Simulation summary

[r2SCAN+rVV10 with HSE06 band edges] Cu2In2Te3S (C2), Cu vacancy: (0/1-) CTL above the VBM = 0.03 eV, (0/1-) CTL below the CBM = 0.96 eV
[MACE-MPA-0 (machine-learned potential)] Co₂Si₂U (#69), neutral V_Co, 30-atom cell, from the pure elements: ΔEf = 1.5 eV
[r2SCAN+rVV10] Br₃MgNa (#188): ΔHf = -1.7 eV per atom
[DFT (PBEsol)] BrClPb (#129): lowest zone-centre optic mode frequency (negative when imaginary) = 28.12 cm-1
[r2SCAN meta-GGA] N₂OSrW (#1): volume per atom = 13 Å³/atom
[r2SCAN meta-GGA] Pt₂SSe (#115): average electron effective mass = 0.81 m0
[r2SCAN meta-GGA] full-Heusler MnRh₂Sn: λ_dip (reflectance) = 440 nm, reflectance at the local minimum of the reflection spectrum = 37 %
[r2SCAN+U] H₂K₂Mn₃O₁₀V₂ (#12): magnetic moment = 0.0 μ_B/atom
[HSE06 hybrid DFT] CoFeSiW (#216), on the lattice of NbFeCoSi: lowest zone-centre optic mode frequency (negative when imaginary) = 172.3 cm-1
[MEAM (force field)] face-centered cubic lead: volume per atom = 30 Å³/atom [lab value: volume 30.32 Å³/atom (diffraction)]
[r2SCAN+rVV10] C3H5CuIN3S (P21/c): stiffness matrix element C11 = 22.7 GPa, stiffness matrix element C12 = 15.0 GPa, stiffness matrix element C13 = 8.9 GPa, stiffness matrix element C22 = 17.7 GPa, stiffness matrix element C23 = 6.4 GPa, stiffness matrix element C33 = 40.3 GPa
[DFT (PBEsol)] Ca₄ClF₇ (#6): volume per atom = 15 Å³/atom
[r2SCAN meta-GGA] lutetium nickel borocarbide (LuNi₂B₂C) (#139): 2p orbital population per B atom (occupied states) = 2.6, B 2p-band center vs. EF (occupied states) = -5.11 eV, 2p orbital population per C atom (occupied states) = 3.4, C 2p-band center vs. EF (occupied states) = -5.30 eV
[r2SCAN meta-GGA] AgBa₂Sr (#19): density = 4.05 g/cm^3
[r2SCAN meta-GGA] Ag₄F₁₂Hg (#71): N(EF) including spin-orbit coupling = 0.12 per eV per atom
[r2SCAN+rVV10] Ba2TaN3 (C2/c), (010) surface: γ_surf = 0.7 J m⁻²
[HSE06 hybrid DFT] Sr2YSbO6 (C2/m): mean distance d_avg of the 6 nearest atoms from the Y site = 2.223 angstrom
[r2SCAN+U] CrNaO₆Pu (#15): m(Pu) = 2.40 μB
[r2SCAN meta-GGA] Ba5Si2N6 (P212121): largest linear electro-optic coefficient = 1.72 pm/V, largest EO figure of merit n³r = 24.8 pm/V, largest n³r divided by the dielectric constant along the field = 1.25 pm/V
[r2SCAN+rVV10] C7H5ClN2O3 (P21/c): ΔHf = -0.2 eV per atom
[r2SCAN+rVV10 shifted to the HSE06 gap] Ba₃OTe₂ (#62): long-wavelength refractive index = 2.23, electronic contribution to the dielectric constant = 4.98, index of refraction n for 589 nm light = 2.38, static electronic birefringence = 0.024, birefringence at 589 nm = 0.026, direct-transition absorption onset at α = 1 × 10⁴ cm⁻¹ = 2.58 eV
[r2SCAN+rVV10] Cs8Au3Br4F (R-3m): electric field gradient (EFG) Vzz at fluorine nuclei = 0.037 ×10²¹ V/m², F quadrupolar asymmetry parameter ηQ = 0.01
[r2SCAN+rVV10] germanium-tellurium-selenium glass (31 at.% Ge, 16 at.% Te and 53 at.% Se) (remark: a learned potential made the glass; this method failed its lab check; its conductivities tend to be low): 100 K thermal conductivity by the Allen-Feldman (AF) method = 0.133 W/(m·K), 150 K thermal conductivity by the Allen-Feldman (AF) method = 0.142 W/(m·K), 200 K thermal conductivity by the Allen-Feldman (AF) method = 0.146 W/(m·K), 250 K thermal conductivity by the Allen-Feldman (AF) method = 0.148 W/(m·K), 400 K thermal conductivity by the Allen-Feldman (AF) method = 0.150 W/(m·K), 500 K thermal conductivity by the Allen-Feldman (AF) method = 0.151 W/(m·K)
[r2SCAN meta-GGA] SrYAl4 (F-43m): compression modulus = 67 GPa
[r2SCAN meta-GGA] Hg₄K₃Na₄ (#71): volume per atom = 35 Å³/atom
[DFT-LDA] LiMgN₃O₆ (#160): volume per atom = 10 Å³/atom
[r2SCAN+rVV10] technetium tribromide (TcBr₃) (#193): electric field gradient (EFG) Vzz at technetium nuclei = -10.2 ×10²¹ V/m², Tc quadrupolar asymmetry parameter ηQ = 0.08, absolute value of eQV_zz/h at the technetium nucleus = 31.8 MHz, highest-frequency Tc NQR line = 5.29 MHz, electric field gradient (EFG) Vzz at bromine nuclei = -29.1 ×10²¹ V/m², Br quadrupolar asymmetry parameter ηQ = 0.20
[r2SCAN meta-GGA] β-NaSn: 5s orbital population per Sn atom (occupied states) = 1.6, normalized first moment of the occupied Sn 5s projected density of states about the VBM = -6.54 eV, 5p orbital population per Sn atom (occupied states) = 2.9, normalized first moment of the occupied Sn 5p projected density of states about the VBM = -2.00 eV
[r2SCAN meta-GGA] TaN (P-62m), at 300 K (remark: metallic, and in good metals electrons carry most of the heat; the lattice part leaves out scattering by electrons, so may be too high): electron thermal conductivity ke at 300 K (WF law) = 64 W/(m·K), phonon thermal conductivity along the a axis = 140 W/(m·K), phonon thermal conductivity along b = 140 W/(m·K), lattice thermal conductivity along [001] = 320 W/(m·K) [lab value: thermal conductivity 8.31 W/(m K) (ε, hexagonal), thermal conductivity 9.54 W/(m K) (ε, hexagonal)]
[r2SCAN+D3(BJ)] La2OSeF2 (R-3m), As substituting for Se, 1 in 6: net spin magnetic moment per cell = 1 μB, largest on-site spin moment = 0.617 μB
[r2SCAN meta-GGA] Fe₄SnTi (#216): density of states at the Fermi energy = 0.36 per eV per atom
[r2SCAN+rVV10] HfSi₂(101)–Al(111) interface: W_sep = 2.17 J m⁻², work of adhesion (capped at twice the metal surface energy) = 2.06 J m⁻², equilibrium wetting angle θeq = 0 °, separation between the metal and substrate slabs = 1.84 angstrom